Calculated properties

At the HSE06+D3(BJ) level, C4H9NO4Se [Pc, monoclinic] (+1.6% biaxial strain in the (001) plane) shows a calculated smallest direct gap of 5.315 eV and a hole mass (harmonic mean over directions) of 2.451 m_e.
At the r2SCAN0 level, CdBaBO3F [P-6, hexagonal] (on the lattice of BaZnBO3F) shows a calculated smallest direct gap of 6.485 eV.
At the HSE06+D3(BJ) level, GaInSSe [R3m, rhombohedral] (-3% biaxial strain in the (0001) plane, other dimensions held) shows a calculated smallest direct gap of 2.065 eV.
At the HSE06 level, HgPtF6 [R-3, rhombohedral] (-0.8% uniaxial strain along [0001]) shows a calculated smallest direct gap of 3.678 eV, an energy relative to the unstrained cell of 0.044 meV/atom and a uniaxial stress, positive in tension of -0.175 GPa.
According to HSE06+D3, hafnium trisulfide (HfS3) [P2_1/m, monoclinic] (+1% uniaxial strain along [100]) has a calculated smallest direct gap of 1.969 eV, an energy relative to the unstrained cell of 0.582 meV/atom and a uniaxial stress, positive in tension of 1.059 GPa. When HfS3 (monoclinic ZrSe3-type, P21/m) is measured, the smallest direct gap is 2.3 eV (nanostructure, UV-vis-NIR absorption).
According to HSE12s, SnCu2Te3 [Imm2, orthorhombic] (at 2 GPa) (remark: doubtful) has a calculated smallest direct gap of 0.476 eV.